First-principles data

formula	symmetry	case	method	remark	result	lab value
Ga<sub>0.375</sub>Al<sub>0.625</sub>As/Al<sub>0.75</sub>In<sub>0.25</sub>P heterostructure, coherently strained to (001)-oriented GaAs	-	-	HSE06 + spin-orbit coupling	-	conduction band step from Ga0.375Al0.625As to Al0.75In0.25P -0.401 eV; valence band step from Al0.75In0.25P to Ga0.375Al0.625As 0.496 eV; theoretical bandgap of Ga0.375Al0.625As 1.955 eV; theoretical bandgap of Al0.75In0.25P 2.049 eV	-
RuMo2Se4	P-1	Mo vacancy, site 2i at 0.26 0.46 0.59	r2SCAN with HSE06 band edges	further charges may be stable	zero-phonon line energy E<sub>ZPL</sub> for capture of a hole by the defect with charge -2 0.55 eV; structural relaxation energy after a defect of charge -2 captures a hole 0.09 eV; avg. phonon energy (h⁺ capture at q = -2) 21 meV; lower bound on the Huang–Rhys factor S for hole capture in charge state -2 4.2; classical activation barrier to radiationless hole capture at a centre of charge -2 0.61 eV; photoluminescence peak energy for radiative recombination of a valence-band hole with the defect in charge state -2 0.46 eV	-
B2 Ir5 Mg2 Ti1	No. 127	-	r2SCAN	-	maximum ρλ over the transport axes 30.5 ×10⁻¹⁶ Ω m²	-
ThBe2C2	I4/mcm	-	r2SCAN	-	mean atomic volume 12.2 Å³ per atom	-
(11-26) O3 W1 surface	No. 167	a half-occupied layer of O termination above a half-occupied layer of W, a half-occupied layer of O and O, from the bulk band edges	HSE06	-	valence band maximum below the vacuum level 9.18 eV	-
fluorite-type CuAl<sub>2</sub>	-	-	r2SCAN+rVV10	-	magnetization M 0.00 μ_B/atom	-
Ce3Ni13B2	P6/mmm	-	r2SCAN	-	mean atomic volume 12.7 Å³ per atom	-
In3As2P	I-4m2	-	LDA	-	incompressibility 63 GPa	-
O6 Si2 Sn1	No. 15	-	r2SCAN shifted to the HSE06 gap	-	refractive index for 589 nm light polarised parallel to the b-axis 1.67; refractive index (589 nm, nearly ⊥ ab plane) 1.68; n (λ = 589 nm, E at 7° to a) 1.69	-
Te2Se	Pnnm	-	r2SCAN+rVV10	-	mean Bader atomic volume of tellurium 35.4 Å3; mean Bader atomic volume of selenium 26.9 Å3	-
Ag1 Al3 Au2 O6	No. 12	-	r2SCAN	-	E<sub>hull</sub> (compound itself excluded from the hull) 0 meV atom⁻¹	-
Cu3 Te4	No. 12	-	r2SCAN	-	Cu 3d orbital occupancy per atom 9.7; centre of gravity of the occupied Cu 3d states with respect to the Fermi energy -3.21 eV; Te 5s orbital occupancy per atom 1.9; centre of gravity of the occupied Te 5s states with respect to the Fermi energy -11.62 eV; Te 5p orbital occupancy per atom 4.4; centre of gravity of the occupied Te 5p states with respect to the Fermi energy -3.40 eV	-
O6 Sr1 V2	No. 62	-	r2SCAN	-	average linear coefficient of thermal expansion (CTE) at 1000 K 12.8 ×10⁻⁶ K⁻¹	-
Au9 Zr1	No. 12	-	r2SCAN	-	Drude plasma frequency 4.39 eV; rms band velocity at the Fermi level 6.10 ×10⁵ m/s; product of electrical resistivity ρ and carrier mean free path λ 17.0 ×10⁻¹⁶ Ω m²; minimum unscreened plasma frequency 3.97 eV; Drude plasma energy (maximum over directions) 4.75 eV; electrical resistivity times electron mean free path (ρ·λ) for transport along the best axis 15.8 ×10⁻¹⁶ Ω m²	-
Ag3 Sb1	No. 59	+2.25% biaxial strain in the (010) plane, other dimensions held	PBEsol	-	frequency of the lowest Γ-point optical mode (negative values denote imaginary frequencies) 45.57 cm-1	-
Ag6 Ba5	No. 65	-	r2SCAN	-	unscreened Drude ħω_p 2.80 eV; lowest of the three principal unscreened plasma energies 2.18 eV; energy of the lowest plasmon mode 7.51 eV; LSPR quality factor −ε′/ε″ (λ = 633 nm) 0.49; absorptance averaged over the solar spectrum in the opaque limit 42 %; daylight transmittance of a 10 nm film 44 %	-
CaLaPd4Ga2	P-6m2	-	r2SCAN	-	magnitude of e²qQ/h at the La site 57.2 MHz; highest NQR transition frequency for La 12.2 MHz; principal component of the electric field gradient at the gallium site 10.3 ×10²¹ V/m²; EFG asymmetry (Ga) 0.00; magnitude of e²qQ/h at the Ga site 42.4 MHz; highest NQR transition frequency for Ga 21.2 MHz	-
Li2 Mg1 Pb1 Se4	No. 82	-	PBEsol	-	mean atomic volume 26.0 Å³ per atom	-
In3 P2 Sb1	No. 119	-	PBEsol	without LO-TO splitting	highest phonon wavenumber at q = 0 (without LO–TO splitting) 300 cm-1	In3 P2 Sb1 (alloy, F-43m): highest zone-centre phonon = 295 cm⁻¹ (film, room-temperature Raman scattering)
Mn1 Pd1 Rh2 S8	No. 10	-	r2SCAN	-	principal component of the electric field gradient at the manganese site 0.48 ×10²¹ V/m²; EFG asymmetry (Mn) 0.55; magnitude of e²qQ/h at the Mn site 3.81 MHz; highest NQR transition frequency for Mn 1.09 MHz; principal component of the electric field gradient at the rhodium site 3.82 ×10²¹ V/m²; EFG asymmetry (Rh) 0.16	-
Ir4 Ni5	No. 139	-	r2SCAN	-	incompressibility 262 GPa	-
CrUO4	Pbcn	-	r2SCAN+U and HSE06	-	frequency of the strongest IR mode 455 cm-1; IR intensity of the most intense mode 2001 km/mol; combined IR intensity of all vibrational modes 7006 km/mol; highest LO frequency of the IR-active modes 732 cm-1	-
Zn2GaPN4	I-4	C on N's site	the study of a defect (r2SCAN, along one configuration coordinate)	-	defect luminescence FWHM at 300 K 0.51 eV; defect Huang-Rhys factor S 7.5	-
Al1 La4	No. 87	-	r2SCAN	-	magnitude of e²qQ/h at the Al site 0.570 MHz; highest NQR transition frequency for Al 0.171 MHz	-
Ba4CaMg5	P4/mmm	-	r2SCAN	-	reflectivity (450 nm) 53 %; reflectivity (550 nm) 56 %; reflectivity (633 nm) 51 %; reflectivity (650 nm) 50 %	-
H1 N1 V2	No. 164	-	Meep, on r2SCAN	-	polarization contrast ratio of the wire grid at a wavelength of 365 nm 27.1 dB; WGP transmittance T at λ = 365 nm 66 %	-
Ca4 Cl4 O1 S3	No. 5	-	rev-vdW-DF2	-	heat of formation -2.11 eV atom⁻¹	-
F2 Li2 O2 V1	No. 8	-	r2SCAN+U	-	mean Bader atomic volume of lithium 2.9 Å3; mean Bader atomic volume of vanadium 7.6 Å3; mean Bader atomic volume of oxygen 14.2 Å3; mean Bader atomic volume of fluorine 13.5 Å3	-
Ge1 Mn1 Ti1	No. 189	-	r2SCAN	-	reflectivity (450 nm) 48 %; reflectivity (550 nm) 48 %; reflectivity (633 nm) 58 %; reflectivity (650 nm) 57 %	-
Ruddlesden-Popper Ba2SnO4	I4/mmm	Au substituting for Sn, 1 in 5	LDA	-	cell spin magnetic moment 0.999 Bohr magnetons; highest spin moment of any atom 0.364 Bohr magnetons	-
Ag2 Cr1 S6 Zr2	No. 13	-	r2SCAN	-	centre of gravity of the occupied S 3p states with respect to the Fermi energy -4.38 eV	-
Sr3Ni4In4	I-43m	(321) surface, no spin	PBEsol	-	surface energy 0.98 J m-2	-